We ran rVV10 on C₆H₆N₂O₂Te (space group No. 2) (-1% (001) biaxial strain) and found that its volume is 11.3 Å³ per atom.
When Ca2Pb (space group Pnma) (at 300 K) is calculated with r²SCAN, the a-axis κ_ph within one 100 nm crystallite is 0.84 W m⁻¹ K⁻¹, the lattice thermal conductivity κ_L of an individual 100 nm crystallite along the b axis is 1.1 W m⁻¹ K⁻¹ and the c-axis lattice thermal conductivity of a single 100 nm grain is 0.84 W m⁻¹ K⁻¹.
When Sc₂AgGa (space group No. 123) is calculated with SG4, the formation enthalpy is -0.48 eV per atom.
When ScHfCoNi (space group F-43m) is calculated with PBEsol, the average DOS within approximately ±0.2 eV of the Fermi level is 0.848 states/eV per atom and the mean carrier speed at the Fermi energy is 4.121 10⁵ m/s.
We ran PBE0 on a C-for-O substitution paired with a Ge-for-Ga substitution (C_O–Ge_Ga) in monoclinic Ga₂O₃ and found that its association energy (energy released on pairing) for C_O (q = 0) + Ge_Ga (q = +1) ⇌ (C_O-Ge_Ga) (q = +1) is 0.52 eV, its association energy (energy released on pairing) for C_O (q = -1) + Ge_Ga (q = +1) ⇌ (C_O-Ge_Ga) (q = 0) is 1.15 eV and its association energy (energy released on pairing) for C_O (q = -2) + Ge_Ga (q = +1) ⇌ (C_O-Ge_Ga) (q = -1) is 1.70 eV.
When Mg₃Zr₂Ti₂ (space group No. 65) is calculated with r²SCAN, the resistivity–mean free path product along the worst axis is 50.5 ×10⁻¹⁶ Ω m².
We ran r2SCAN+rVV10 on Ag₂HgGeSe₂S₂ (space group No. 42) and found that its V_zz(Se) is 28.5 ×10²¹ V/m², its asymmetry parameter of the electric field gradient at Se is 0.98, its V_zz(S) is 11.9 ×10²¹ V/m², its asymmetry parameter of the electric field gradient at S is 0.42, its unsigned quadrupole coupling constant (QCC) of S is 19.9 MHz and its position of the highest-frequency peak in the sulfur NQR spectrum is 10.3 MHz.
When Mn2HfAl (space group Fm-3m) is calculated with r²SCAN, the net spin moment is 1.35 μB per atom.
We ran r²SCAN on MgZrRuRh (space group No. 99) and found that its plasma energy is 4.97 eV, its root-mean-square Fermi velocity is 5.95 ×10⁵ m/s, its λ × ρ_0 is 12.6 ×10⁻¹⁶ Ω m², its lowest plasma frequency ω_p is 4.84 eV, its largest intraband plasma frequency is 5.23 eV and its ρλ product along the best axis is 10.7 ×10⁻¹⁶ Ω m².
When CaBiSe2F (space group P4/nmm) is calculated with r2SCAN+rVV10, the compression modulus is 57 GPa.
We ran HSE06 on a La-for-Zr substitution paired with an Y-for-Zr substitution (La_Zr–Y_Zr) in monoclinic ZrO₂ (space group No. 14) (remark: the host may rearrange around La_Zr–Y_Zr(+1)) and found that its spin magnetic moment in the +1 charge state is 1 Bohr magnetons.
We ran HSE06 on URuS₃ (space group No. 62) and found that its theoretical E_gap is 1.56 eV.
When Zn₂CoTeO₆ (space group No. 15) is calculated with r2SCAN+U and PBEsol+U, the static relative permittivity is 11.0.
We ran r2SCANh on Ca₄CuGa₃ (space group No. 25) and found that its volume is 25.7 Å³ per atom.
When an In-for-Ga substitution (In_Ga) in Mg₅GaSn (space group No. 123) (substitution level 1/8) is calculated with r²SCAN, the a-axis length is 4.661 angstrom, the unit cell dimension c is 7.168 angstrom, the ⟨d_NN⟩ (dopant site, 8-fold coordination) is 2.864 angstrom and the ΔV_atom/V_atom is 0.993 %.
We ran HSE06 on Fe₂AgGa₃ (space group No. 123) (treated as non-magnetic) and found that its volume is 13.3 Å³ per atom.
Experiment gives FeSi2 (Cmce) a = 9.863, b = 7.791, c = 7.833 Å (diffraction, on the paper's own axes). Experiment gives unstrained FeSi2 (Cmce) a density of 4.94 g/cm³ (298 K, X-ray density). We ran HSE06 on orthorhombic FeSi₂ (-2% (010) biaxial strain) and found that its a-axis length is 9.582 angstrom, its unit-cell parameter b is 7.733 angstrom, its unit cell dimension c is 7.573 angstrom, its D_calc is 5.303 g/cc, its ⟨d_NN⟩ is 2.276 angstrom and its minimum first-shell distance around Fe is 2.274 angstrom.
We ran r²SCAN on TlH2AsO4 (space group I-42d) and found that its formation enthalpy is -1.17 eV per atom.
We ran r2SCAN+rVV10 on FeCo(110) [Pm3̄m] on a SrZrO₃(001) [Pnma] substrate and found that its shortest nearest-neighbor distance across the interface is 2.08 angstrom and its potential step due to the interface dipole is 2.28 eV.
We ran r²SCAN on Ba3Y(BO3)3 (space group R-3) and found that its 15 component of the elastic stiffness tensor in Voigt notation is 8.7 GPa.
We ran r²SCAN on CaMg2Rh3O8 (space group R3m) and found that its V_zz(Ca) is 1.06 ×10²¹ V/m², its asymmetry parameter of the electric field gradient at Ca is 0.00, its unsigned quadrupole coupling constant (QCC) of Ca is 1.04 MHz and its position of the highest-frequency peak in the calcium NQR spectrum is 0.224 MHz.
We ran r²SCAN on Hf₂WTiO₈ (space group No. 21) and found that its formation enthalpy is -3.20 eV per atom.
When AlSb(110) [F4̄3m] on a Ba₃W₂O₉(112̄0) [R3̄c] substrate is calculated with r2SCAN+rVV10, the work of separation W_sep is 0.22 J m-2, the shortest nearest-neighbor distance across the interface is 3.14 angstrom and the potential step due to the interface dipole is 0.40 eV.
We ran HSE06 on Lu3O8 (space group P-62m) (on the lattice of U3O8) (remark: doubtful: this method may have relaxed the cell to another structure than the given one) and found that its average DOS within approximately ±0.4 eV of the Fermi level is 0.527 states/eV per atom.
We ran r2SCAN+U on NiIrTeO₆ (space group No. 163) and found that its resistivity–mean free path product along the worst axis is 150 ×10⁻¹⁶ Ω m² and its current spin polarization is -100 %.
We ran r2SCAN+U on Cs₂Pu₂Cl₇ (space group No. 65) and found that its mean Bader charge on cesium atoms is 0.88 e, its mean Bader charge on plutonium atoms is 1.86 e and its mean Bader charge on chlorine atoms is -0.78 e.
When Mn₂ScInO₆ (space group No. 146) is calculated with r2SCAN+U, the average self-force constant of Mn is 284 N/m, the average self-force constant of Sc is 242 N/m, the average self-force constant of In is 243 N/m and the average self-force constant of O is 180 N/m.
When Y₆BiP₃S₂ (space group No. 12) is calculated with r²SCAN, the unsigned quadrupole coupling constant (QCC) of S is 1.26 MHz and the position of the highest-frequency peak in the sulfur NQR spectrum is 0.634 MHz.
When RbHC₄O₄Cl₆ (space group No. 15) is calculated with r2SCAN+rVV10, the 46 component of the elastic stiffness tensor in Voigt notation is 0.0 GPa.
When CoNi12Ge3 (space group P4/mmm) is calculated with r²SCAN, the resistivity–mean free path product along the worst axis is 36.5 ×10⁻¹⁶ Ω m² and the current spin polarization is 36 %.
When LiAgZnSiSe₄ (space group No. 82) is calculated with HSE06, the lowest ω_opt(Γ) (< 0 if imaginary) is 51.50 cm^-1.
When CuMgVO₄ (space group No. 63) is calculated with r²SCAN, the rms atomic displacement of copper per Cartesian direction at 0 K is 0.059 angstrom, the rms atomic displacement of magnesium per Cartesian direction at 0 K is 0.052 angstrom, the rms atomic displacement of vanadium per Cartesian direction at 0 K is 0.038 angstrom and the rms atomic displacement of oxygen per Cartesian direction at 0 K is 0.057 angstrom.